Q: What does MACE-MPA-0 (machine-learned potential) give for MnPd3 (R-3m)?
A: The V/N is 15.4 Å^3/atom.
When MnPd3 (I4/mmm) is measured, the volume is 14.83 Å³/atom (diffraction).

Q: What does DFT (r2SCAN) give for LaPt2Al9 (I41/amd)?
A: The V/N is 17.1 Å^3/atom.